First-principles data

ZnO2 (Pa-3) was studied in r2SCAN, where its elastic shear modulus equals 71.8 GPa, its Young's modulus equals 188 GPa, its negative ratio of transverse to axial strain equals 0.31, its density ρ equals 5.59 g cm⁻³, its modulus of hydrostatic compression equals 164 GPa and its universal anisotropy index (5G_V/GR + KV/KR − 6) equals 0.00. Experiment gives ZnO2 (Pa-3) a density of 5.5 g/cm³ (298 K). Experiment gives ZnO2 (Pa-3) a bulk modulus of 174 GPa (nanostructure, compression to 36 GPa at room temperature).
Within r2SCAN+rVV10, K₂Y₂ZrSe₆ (#12) is found to have an elastic shear modulus of 22.4 GPa, a Young's modulus of 55.4 GPa, a negative ratio of transverse to axial strain of 0.23, a density ρ of 4.17 g cm⁻³, a modulus of hydrostatic compression of 33.2 GPa and a universal anisotropy index (5G_V/GR + KV/KR − 6) of 0.91.